Calculated properties

monoclinic Sr3RhSn3 [C2/m] by r2SCAN meta-GGA -> volume per atom 30.4 Å3/atom
rhombohedral MgMoF6 [R-3] by CHGNet 0.3.0 (machine-learned potential) -> volume per atom 14.5 Å3/atom
tetragonal Al2O [I4_1/amd] by r2SCAN meta-GGA -> volume per atom 12.5 Å3/atom
cubic Ti6Ga2O [Fm-3m] by r2SCAN meta-GGA -> volume per atom 14.7 Å3/atom
trigonal Li2Mg6Au [P-3m1] by r2SCAN meta-GGA -> volume per atom 19.6 Å3/atom
monoclinic Sr5CaO6 [C2/m], biaxial ε∥ = -3%, (010) plane by GGA-PBEsol -> volume per atom 15.7 Å3/atom
orthorhombic MgCoNi [Cmcm] by r2SCAN meta-GGA -> volume per atom 13.1 Å3/atom
tetragonal Gd2MoO6 [I-42m], under 8 GPa by PET-OMat-S (machine-learned potential) -> volume per atom 14.1 Å3/atom
monoclinic ZrTiGaC [Pm], (2,2) superlattice by SevenNet-0 (machine-learned potential) -> volume per atom 15.5 Å3/atom
rhombohedral TlInO2 [R-3m] by r2SCAN meta-GGA -> volume per atom 15.5 Å3/atom
K6PbO5 [I4mm] by r2SCAN meta-GGA -> volume per atom 18.6 Å3/atom
tetragonal ThNBr [P4/nmm], biaxial ε∥ = -0.5%, (001) plane by PET-OMat-S (machine-learned potential) (remark: doubtful: it relaxed to a cell whose proportions differ from the given one's by over 8%) -> volume per atom 24.4 Å3/atom
Au3CuIn [P3m1] by GGA-PBEsol -> volume per atom 18.7 Å3/atom
tetragonal SrPd4Sn2 [I4/mcm] by r2SCAN meta-GGA -> volume per atom 20.2 Å3/atom
CoLi7 [Fm-3m] by PET-OMat-S (machine-learned potential) (remark: not the ground state) -> volume per atom 16.2 Å3/atom
LiCa3Ga3 [C2/m] by r2SCAN meta-GGA -> volume per atom 24.8 Å3/atom
ZrAt2 [P63/mmc] by r2SCAN+D4 -> volume per atom 34.1 Å3/atom
rhombohedral KAg2BiCl6 [R-3] by PET-MAD-S 1.6 (machine-learned potential) -> volume per atom 31.0 Å3/atom
rhombohedral Ag4Pd4Au2Po4Te7 [R-3m] by r2SCAN+rVV10 -> volume per atom 24.3 Å3/atom
cubic HfRh [Pm-3m] by AM05 -> volume per atom 16.8 Å3/atom [lab value: volume = 16.80 Å³/atom (diffraction)]
Cs23Ti12O35 [P1] by r2SCAN+U -> volume per atom 23.6 Å3/atom
TmFeO3 [Pnma] by r2SCAN meta-GGA -> volume per atom 10.9 Å3/atom [lab value: volume = 11.10 Å³/atom (diffraction)]
tetragonal Ba4Zr3S10 [I4/mmm] by r2SCAN+rVV10 -> volume per atom 26.2 Å3/atom
tetragonal ordered Sn0.125Si0.875 [I-42m], under 4 GPa by r2SCAN meta-GGA -> volume per atom 20.8 Å3/atom
triclinic La7Ti8Sb8AsO48 [P1] by HSE06 hybrid DFT -> volume per atom 13.4 Å3/atom
η-Zr4Pd2O by GGA-PBEsol -> volume per atom 17.0 Å3/atom [lab value: volume = 17.24 Å³/atom (diffraction)]
monoclinic BaAg2SiTe2SSe [Cm] by GGA-PBEsol -> volume per atom 27.1 Å3/atom
triclinic C8H8N4S [P-1] by r2SCAN+rVV10 -> volume per atom 9.5 Å3/atom [lab value: volume = 10.16 Å³/atom (diffraction)]
rhombohedral ordered Zr0.5Ti0.5Sb [R-3m] by GGA-PBEsol -> volume per atom 22.5 Å3/atom
triclinic AgPdF6 [P-1] by r2SCAN meta-GGA -> volume per atom 13.3 Å3/atom [lab value: volume = 13.19 Å³/atom (diffraction)]
orthorhombic ordered MgHfSb0.5As0.5 [Cmcm], biaxial ε∥ = +0.5%, (001) plane by r2SCAN meta-GGA -> volume per atom 21.7 Å3/atom
1T-ZrS2 [P-3m1] by r2SCAN+rVV10 -> volume per atom 22.9 Å3/atom